Computed values

| Formula | Space group | Case | Functional | Remark | Result | expt. |
|---|---|---|---|---|---|---|
| strontium aluminum silicide Sr₂Al₃Si | No. 25 | - | r2SCAN | - | Sr 4d projected DOS at the Fermi level (states/eV per Sr atom) 0.43; Al 3p projected DOS at the Fermi level (states/eV per Al atom) 0.25; Si 3p projected DOS at the Fermi level (states/eV per Si atom) 0.14 | - |
| Hg₂GeSiP₄ | No. 82 | - | r2SCAN | - | specific heat at constant volume at 298 K 0.279 J/g·K | - |
| strontium zirconium titanium oxide Sr₂ZrTiO₆ | No. 225 | - | r²SCAN + SOC | - | valence-band split-off energy 0.018 eV; spin splitting of the valence band 0.00 meV; valence-band spin-splitting coefficient α 0.00 eV Å; conduction-band split-off energy 0.041 eV; SOC-induced conduction-band spin splitting 0.00 meV | - |
| Ta2PdS5 | C2/m | - | r2SCAN | - | formation energy -1.02 eV/atom | - |
| lead tin titanium oxide Pb₂SnTi₃O₉ | No. 65 | - | LAK | - | photon energy at which the absorption coefficient reaches 10 μm⁻¹ 3.194 eV; optical reflectivity at a wavelength of 589 nm 23.99 %; index of refraction n for 589 nm light 2.920; extinction coefficient k at 589 nm 0.010; index of refraction n for 193 nm light 2.151; extinction coefficient k at 193 nm 2.055 | - |
| ordered In₀.₅Al₀.₅Sb | No. 115 | - | PBEsol+D3(BJ)-ATM+SOC | - | atomic volume 30.8 A^3/atom | - |
| potassium gallium telluride KGaTe₂ | No. 140 | (110) surface plane | r²SCAN+rVV10 | - | VBM depth below vacuum 3.24 eV | - |
| amorphous Si56C26H13N5 at 2.048 g/cm³ | - | - | r²SCAN+rVV10 | a learned potential made the glass | modulus of elasticity 100.454 GPa; average bond distance 2.026 Å; formation energy E_f 0.159 eV/atom; pressure P -3.272 GPa | - |
| Co-Cu-Ni compound Co₃CuNi₄ | No. 10 | - | PBEsol | - | atomic volume 10.5 A^3/atom | - |
| HgTe | P3221 | - | LDA | - | photon energy at which the absorption coefficient reaches 10 μm⁻¹ 1.414 eV; optical reflectivity at a wavelength of 589 nm 55.79 %; index of refraction n for 589 nm light 4.395; extinction coefficient k at 589 nm 3.264; index of refraction n for 193 nm light 1.190; extinction coefficient k at 193 nm 1.808 | HgTe (F-43m): refractive index = 3.7 |
| scandium hafnium zirconium nitride Sc₂HfZrN₄ | No. 123 | superlattice with 1/1 periodicity | AM05 | - | N(E) within ~0.4 eV of E_F 0.221 states/eV per atom | - |
| Cu₂FeGeS₄ | No. 31 | - | r2SCAN | - | average Bader charge of Cu 0.56 e; average Bader charge of Fe 1.06 e; average Bader charge of Ge 1.33 e; average Bader charge of S -0.88 e | - |
| silver cobalt fluoride AgCoF₅ | No. 15 | - | r²SCAN+U | - | electron effective mass along [010] 2.5 m_0; effective electron mass at 7° to the a direction 3.7 m_0; electron effective mass at 7° from the normal to the ab plane 35 m_0 | - |
| Mg₄As₂O | No. 139 | - | r2SCAN | - | number of 4s electrons per arsenic atom in filled states 1.8; centroid of the occupied As 4s PDOS (E_VBM = 0) -10.24 eV; number of 4p electrons per arsenic atom in filled states 5.0; centroid of the occupied As 4p PDOS (E_VBM = 0) -1.96 eV; number of 2p electrons per oxygen atom in filled states 5.5; centroid of the occupied O 2p PDOS (E_VBM = 0) -5.17 eV | - |
| francium cerium sulfide FrCeS₂ | No. 166 | - | r²SCAN+rVV10 | - | mean atoms-in-molecules (AIM) basin volume for Fr 40.7 Å³; mean atoms-in-molecules (AIM) basin volume for Ce 20.9 Å³; mean atoms-in-molecules (AIM) basin volume for S 33.8 Å³ | - |
| ordered Ru₅Si₀.₅Ge₀.₅ | No. 12 | - | PET-OMat-S (machine-learned potential) | doubtful: the cell and its end members may not have kept one structure | Ru₅Si–Ru₅Ge mixing energy (Cmmm endmembers as reference) 1.726 meV/atom | - |
| scandium copper gallium germanide Sc₃CuGa₃Ge₂ | No. 189 | - | r2SCAN | - | density of states at the Fermi energy 0.39 per eV per atom | - |
| GaCr(BO₃)₂ | No. 148 | - | r²SCAN+U | - | magnetization M 0.30 μ_B/atom | - |
| barium strontium cadmium fluoride BaSrCd₂F₈ | No. 82 | - | r2SCAN | - | minimum Cd–F interatomic distance 2.22 Å; minimum Sr–F interatomic distance 2.50 Å; minimum Ba–F interatomic distance 2.60 Å | - |
| Bi6GeTe10 | R-3m | electrons | r²SCAN + SOC | The undoped crystal's own electrons and holes change the coefficient by 10 μV/K or more up to 10¹⁹ per cm³ at 300 K, up to 10¹⁹ at 600 K and up to 10²⁰ at 900 K, and the second set's often at heavier doping and lower temperature too. Those values hang on the gap, and on giving electrons and holes the same relaxation time. r2SCAN usually makes a gap too narrow. HSE06 gives these bands a gap of 0.02 eV | thermopower at 300 K for a doping level of 1e+18 cm⁻³ -57 μV K⁻¹; thermopower at 300 K for a doping level of 1e+19 cm⁻³ -149 μV K⁻¹; thermopower at 300 K for a doping level of 1e+20 cm⁻³ -59 μV K⁻¹ | - |
| MnCoGe | I4mm | - | PBEsol | - | C13 164.3 GPa; C33 231.2 GPa; C44 92.74 GPa; largest atomic spin magnetic moment 2.136 μB; MAE (positive for easy axis) 0.131 meV/atom; MAE per unit volume (positive for easy-axis anisotropy) 1.809 MJ/m³ | MnCoGe (hexagonal Ni2In-type, P63/mmc): ordered moment = 2.4 μB (for Mn, NMR) |
| La2ScRh4Sn3 | P-4m2 | - | r2SCAN | - | free-carrier plasma energy without interband screening 3.13 eV; smallest principal value of unscreened ħω_p 2.45 eV; energy of the lowest plasmon mode 13.27 eV; solar absorptivity of the opaque material 47 %; fraction of daylight transmitted by a 10-nm-thick film 25 %; width of the hyperbolic region 0.00 eV | - |
| Al₃AsTe₃ | No. 8 | for T = 600 K | r²SCAN+rVV10 | - | κ_ph 3.5 W/mK; κ_L (isotopically pure) 3.6 W/mK; κ_lat (grain size 100 nm) 2.7 W/mK; lattice thermal diffusivity 2.5 mm²/s; isochoric heat capacity per unit volume 1.41 MJ/(m³ K); heat-capacity-weighted anharmonic linewidth (% of frequency) 1.4 | - |
| HfO2 | Pca21 | Ti on Hf's site next to a vacancy of Hf | HSE06 | Ti_Hf–v_Hf(-4) may not be converged; Ti_Hf–v_Hf can rearrange into a lower defect; v_Hf(-4) may not be converged; v_Hf can rearrange into a lower defect | pairing energy for E_F = E_v + E_g/2 (isolated defects minus complex) 0.55 eV | - |
| tetragonal BaTiO3 | P4mm | interstitial Ti, in the growth that favours it most | r²SCAN with HSE06 band edges | further charges may be stable; By its imaginary polar vibration the perfect crystal would distort at 0 K, and these numbers are for the undistorted form | formation energy at the VBM for charge state +3 -5.34 eV | - |
| WMo2Cr | P4/mmm | - | r2SCAN | - | magnetization M 0.06 μ_B/atom | - |
| indium fluoride InF₃ | No. 62 | - | r2SCAN | - | energy separation ΔE to the next valence band 0.00 eV | - |
| Ta2VSi2C5 | P3m1 | - | PBEsol | - | lowest Γ-point phonon frequency excluding acoustic modes (imaginary reported as negative) 35.95 cm-1 | - |
| Lu-Ni-Pb compound Lu₅NiPb₃ | No. 193 | - | r2SCAN | - | plasma frequency 2.61 eV; root-mean-square Fermi velocity 3.03 ×10⁵ m/s; electrical resistivity times electron MFP 24.3 ×10⁻¹⁶ Ω m²; smallest intraband plasma frequency 2.11 eV; largest principal plasma frequency 3.40 eV; best-axis ρλ 16.3 ×10⁻¹⁶ Ω m² | - |
| calcium nitride CaN₂ | No. 139 | - | r2SCAN | - | shortest N–N distance 1.26 Å; minimum Ca–N interatomic distance 2.35 Å | - |
| magnesium nickel fluoride MgNiF₅ | No. 15 | - | r2SCAN | - | computed smallest direct gap 0.64 eV | - |
| Ti-Pd-In compound Ti₁₂PdIn₃ | No. 123 | - | r2SCAN | - | cohesive energy 4.41 eV/atom; mass per unit volume 5.92 g/cm^3 | - |